Compound & Space group & Case & Method & Remark & Result & experimental value \\
\hline
hexagonal Au1 K4 P2 Rb1 & P63/mmc & - & r2SCAN+rVV10 & - & basal-plane hole effective mass 3.0 m₀; m*_h,∥c 9.9 m₀ & - \\
C14H22Cl4N4 & P-1 & - & r2SCAN+rVV10 & - & band gap pressure coefficient -65.9 meV/GPa; calculated band-gap deformation potential dE_g/d ln V 0.92 eV; calculated direct-gap volume deformation potential a_V 0.74 eV; inverse volume compressibility 14.0 GPa & - \\
trigonal Hg1 Mg4 O6 Zn1 & P-3m1 & - & vdW-DF3-opt2 & - & harmonic average of the effective mass of holes over crystal directions 1.192 m₀ & - \\
orthorhombic Ga1 Ir1 S1 & Pmn21 & - & DFT (r2SCAN) & - & Ir–S nearest-neighbor distance 2.30 Å; Ga–Ir nearest-neighbor distance 2.45 Å & - \\
orthorhombic potassium octafluororhenate(VI) & Pnma & - & DFT (r2SCAN) & - & volume per atom 14.2 Å³ per atom & volume 14.98 Å³/atom (diffraction) \\
tetragonal In4 La9 & I4/m & - & DFT (r2SCAN) & - & La-5d N(E_F) per eV per La atom 1.12; La-4f N(E_F) per eV per La atom 0.12; In-5s N(E_F) per eV per In atom 0.028; In-5p N(E_F) per eV per In atom 0.43 & - \\
alpha-magnesium orthogermanate & - & - & hybrid DFT (HSE06) & - & calculated band gap 5.47 eV & Mg2GeO4 (spinel, Fd-3m): optical gap 5.1 eV (film, spectroscopic ellipsometry) \\
Bi2O2Te & I4/mmm & Sb substituting for Bi, 25% Sb & DFT-PBEsol & - & calculated occupied-unoccupied gap 0.000 eV & - \\
orthorhombic La7 P5 S1 & Cmcm & - & r2SCAN+rVV10 & - & number of 5d electrons per lanthanum atom in filled states 2.0; number of 4f electrons per lanthanum atom in filled states 0.2; occupied La 4f band centre relative to E_F -2.16 eV; number of 3p electrons per phosphorus atom in filled states 3.8; occupied P 3p band centre relative to E_F -2.52 eV; number of 3p electrons per sulfur atom in filled states 4.7 & - \\
monoclinic Cs1 Ge1 O1 S2 Tl1 & C2/m & - & r2SCAN+rVV10 & - & hull distance 21 meV per atom; E_coh 3.84 eV/atom; ρ_calc 4.94 g/cm³; formation energy per atom including spin-orbit coupling -1.118 eV/atom & - \\
trigonal Co1 Cu1 & P-3m1 & - & DFT (r2SCAN) & - & ρλ product along the least favorable axis 21.5 ×10⁻¹⁶ Ω m² & - \\
Sc2InN3 & Immm & +1% uniaxial strain along [100] & DFT (LDA) & - & calculated E_g (direct) 1.556 eV & - \\
monoclinic Rh2 Sb1 Si1 & P21/m & - & DFT (r2SCAN) & - & L* value 77; CIELAB a* -1; b* 2; C*_ab 2 & - \\
AuPO4 & C2/c & electrons & r2SCAN + SOC & The electrons are so heavy that they may hop rather than move in bands, which the calculation assumes & S at carrier concentration 1e+18 cm⁻³ and T = 900 K -823 uV/K; S at carrier concentration 1e+19 cm⁻³ and T = 900 K -624 uV/K; S at carrier concentration 1e+20 cm⁻³ and T = 900 K -426 uV/K; S at carrier concentration 1e+21 cm⁻³ and T = 900 K -227 uV/K & - \\
monoclinic ordered Mg0.25Zn0.75F2 & Cm & - & DFT (r2SCAN) & - & gravimetric heat capacity at constant volume (298 K) 0.685 J g⁻¹ K⁻¹ & - \\
rhombohedral Bi (01-12) on rock-salt CdO (100) & - & - & r2SCAN+rVV10 & - & shortest interatomic distance across the interface 2.86 Å; interface dipole potential step ΔV -0.0426 eV & - \\
tetragonal Co1 Cu3 Y4 & P4/mmm & - & DFT (r2SCAN) & - & net magnetization 0.11 μB per atom & - \\
rhombohedral B2 O6 Si1 Sr1 & R-3 & - & DFT (r2SCAN) & - & mean net atomic charge of Sr from Bader analysis 1.69 e; mean net atomic charge of Si from Bader analysis 3.36 e; mean net atomic charge of B from Bader analysis 2.42 e; mean net atomic charge of O from Bader analysis -1.65 e & - \\
Hf5ZrN4 & C2/m & - & DFT (r2SCAN) & - & Fermi-level density of states 0.42 per eV per atom & - \\
Cs2Sr2Nb3O10 & I4/mmm & - & r2SCAN+rVV10 & - & volume per atom 15.1 Å³ per atom & - \\
orthorhombic Ag1 F3 Na2 & Immm & - & r2SCAN+SOC & - & electron band mass 0.56 m₀ & - \\
CrTh2N3 & Immm & (013) surface & DFT (r2SCAN) & - & γ_surf 1.54 J/m² & - \\
monoclinic Cs2 Se3 U1 & C2/m & - & r2SCAN+rVV10 & - & electron band mass 10.00 m₀ & - \\
Y3Zn2In4 & C2/m & - & DFT (r2SCAN) & - & shear modulus 47.9 GPa; Young's modulus 117 GPa; Poisson's ratio ν 0.22; ρ_calc 6.75 g/cm³; inverse volume compressibility 67.3 GPa; universal anisotropy factor A_U 0.41 & - \\